Calculated properties

[r2SCAN meta-GGA] Al6P5As (space group C222), +0.8% uniaxial strain along [010] (remark: without LO-TO splitting): top zone-centre optical mode = 455 cm^-1
[HSE06 hybrid DFT] Cu₂CdSiSe₂S₂ (space group No. 5): electronic contribution to the dielectric constant = 6.62, refractive index = 2.57, linear birefringence = 0.038, normal-incidence reflectivity from ε∞ = 0.194, electronic polarizability αe = 25.7 Å³ per formula unit
[HSE06 + SOC] CdI2-type SiS₂, electron transport: 300 K Seebeck coefficient when doped to 1e+18 carriers per cubic centimeter = -585 μV K⁻¹, 300 K Seebeck coefficient when doped to 1e+19 carriers per cubic centimeter = -387 μV K⁻¹, 300 K Seebeck coefficient when doped to 1e+20 carriers per cubic centimeter = -193 μV K⁻¹, 300 K Seebeck coefficient when doped to 1e+21 carriers per cubic centimeter = -48 μV K⁻¹
[r2SCAN meta-GGA] Hf₄AlC₂S (space group No. 187): modulus of rigidity = 124 GPa, E-modulus = 296 GPa, negative ratio of transverse to axial strain = 0.19, crystal density = 10.5 g/cm³, bulk modulus = 159 GPa, AU = 0.02
[r2SCAN meta-GGA] Au₂AgGa (space group No. 62): crystal density = 13.48 g/cm³, signed distance to the hull of all other phases (positive above) = 60 meV/atom, cohesive energy of the solid = 3.23 eV atom⁻¹, density of states at the Fermi level = 0.28 per eV per atom
[r2SCAN + SOC] Hf2TiNi2Pd2As4 (space group Pm) (remark: The undoped crystal's own electrons and holes change the coefficient by 10 μV/K or more up to 10²⁰ per cm³ at 300 K, up to 10²¹ at 600 K and up to 10²¹ at 900 K, and the second set's often at heavier doping and lower temperature too. Those values, of which some even have their sign reversed, hang on the overlap, and on giving electrons and holes the same relaxation time. r2SCAN can close a real gap. HSE06 gives these bands no gap): carrier concentration n = p in the undoped material at 300 K = 1.5e+20 cm⁻³, carrier concentration n = p in the undoped material at 600 K = 2.9e+20 cm⁻³, carrier concentration n = p in the undoped material at 900 K = 5.3e+20 cm⁻³
[r2SCAN meta-GGA] MgCr2Ir3 (space group P4/mmm): optical reflectivity R at 450 nm = 58 %, optical reflectivity R at 550 nm = 61 %, optical reflectivity R at 633 nm = 66 %, optical reflectivity R at 650 nm = 67 %
[r2SCAN+rVV10] ZrBi₂ (space group No. 12): ωp = 2.58 eV, rms Fermi velocity ⟨v_F²⟩^(1/2) = 4.83 ×10⁵ m/s, product of resistivity and mean free path = 38.0 ×10⁻¹⁶ Ω m², minimum plasma frequency = 2.20 eV, largest principal plasma frequency = 3.20 eV, product of resistivity and electron mean free path along the most favourable axis = 26.5 ×10⁻¹⁶ Ω m²
[r2SCAN with HSE06 band edges] Ge(SeO₃)₂ (space group No. 205), Cl-for-O substitution: ZPL for capture of a valence-band hole (initial charge state 0) = 2.86 eV, E_rel (h⁺ capture at q = 0) = 1.21 eV, average vibrational quantum for hole capture by a center of charge 0 = 48 meV, S (Huang–Rhys, lower bound) for h⁺ capture at q = 0 = 25.1, classical activation energy for non-radiative capture of a hole by the defect with charge 0 = 0.56 eV, emission maximum assuming radiative hole capture by a center of charge 0 = 1.65 eV
[MACE-MPA-0 (machine-learned potential)] TaCoGe (space group No. 129), on the lattice of ZrCoGe (remark: without LO-TO splitting): top zone-centre optical mode = 232 cm^-1
[r2SCAN meta-GGA] Sm₃AuO₆ (space group No. 2): volume = 14.4 Å^3/atom; vs experiment: volume 14.46 Å³/atom (diffraction)
[r2SCAN meta-GGA] Ti5ZnBi2 (space group I4/mcm) (remark: metallic, and in good metals electrons carry most of the heat): K/G = 1.68, longitudinal wave velocity = 4.76 km/s, transverse speed of sound = 2.74 km/s, average sound velocity = 3.04 km/s, characteristic Debye temperature Θ = 342 K, glass limit of κ_lat = 0.81 W/m-K